DFT results

## KLuS2 (potassium lutetium sulfide) in R-3m
DFT-HSE06 results
mean atomic volume: 25.0 Å³/atom
lab value: volume = 24.61 Å³/atom (301 K, diffraction)

## CoNa2F6 in P42/mnm
r2SCAN+U results
mean atomic volume: 12.8 Å³/atom

## Na2O2 (sodium peroxide) in Pnma
DFT-r2SCAN results
mean atomic volume: 12.2 Å³/atom
lab value: Na2O2 (P-62m): volume = 12.40 Å³/atom (diffraction)

## AcI in P63/mmc
r2SCAN+rVV10 results
mean atomic volume: 36.9 Å³/atom

## VCaLiO4 in Cmcm
DFT-r2SCAN results
mean atomic volume: 12.6 Å³/atom

## Ru2YSi2 in I4/mmm
DFT-r2SCAN results
mean atomic volume: 16.5 Å³/atom

## beta-cristobalite SiO2 in I-42d
rigid-ion Morse (force field) results
remark: doubtful
mean atomic volume: 17.0 Å³/atom
lab value: SiO2 (P3221): volume = 12.56 Å³/atom (diffraction)

## B3 zinc oxide, +1% biaxial strain in the (111) plane
DFT (LDA) results
mean atomic volume: 11.6 Å³/atom
lab value: unstrained ZnO (P63mc): volume = 11.90 Å³/atom (293 K, diffraction)

## Sr2InTaO6 in I4/m
DFT-PBEsol results
mean atomic volume: 13.3 Å³/atom
lab value: volume = 13.68 Å³/atom (diffraction)

## LiGaH4 (lithium gallium hydride) in I-4
r2SCAN+rVV10 results
mean atomic volume: 13.3 Å³/atom

## FeScB4 in Cmmm
DFT-r2SCAN results
mean atomic volume: 8.6 Å³/atom

## Cr2Al2S5 in P1
DFT-r2SCAN results
mean atomic volume: 19.8 Å³/atom

## AgY2NaS4 in P2/m
DFT-r2SCAN results
mean atomic volume: 22.0 Å³/atom

## HfZnF6 in R-3
DFT-r2SCAN results
mean atomic volume: 14.5 Å³/atom

## KHAs2O6 in C2
DFT-HSE06 results
mean atomic volume: 19.1 Å³/atom
lab value: KHAs2O6 (P21/c): volume = 13.29 Å³/atom (293 K, diffraction)

## GaGeTe2 in R3m
r2SCAN+rVV10 results
mean atomic volume: 29.1 Å³/atom

## GaSc2YN4 in I-4m2
PET-MAD-S 1.6 (machine-learned potential) results
mean atomic volume: 11.9 Å³/atom

## rock-salt CaTe in Fm-3m, at 1 GPa
SevenNet-0+D3(BJ) (machine-learned potential) results
mean atomic volume: 30.7 Å³/atom
lab value: CaTe (Fm-3m) at ambient pressure: volume = 31.93 Å³/atom (diffraction)

## Cr3GeO6 in P312
r2SCAN+U results
mean atomic volume: 11.0 Å³/atom

## Ge2Si in I41/amd
Tersoff (force field) results
mean atomic volume: 21.7 Å³/atom

## Be4Pt3 in I4/mmm
r2SCAN+rVV10 results
mean atomic volume: 10.8 Å³/atom

## cubic BaF2 in Fm-3m, +3% uniaxial strain along [110]
DFT (LDA) results
mean atomic volume: 18.6 Å³/atom
lab value: unstrained BaF2 (Fm-3m): volume = 19.86 Å³/atom (diffraction)

## In2SrBaO5 in P4/mmm
DFT-r2SCAN results
mean atomic volume: 15.6 Å³/atom

## galena (lead sulfide) in Fm-3m
DFT-PBEsol results
mean atomic volume: 25.7 Å³/atom
lab value: volume = 26.06 Å³/atom (250 K, diffraction)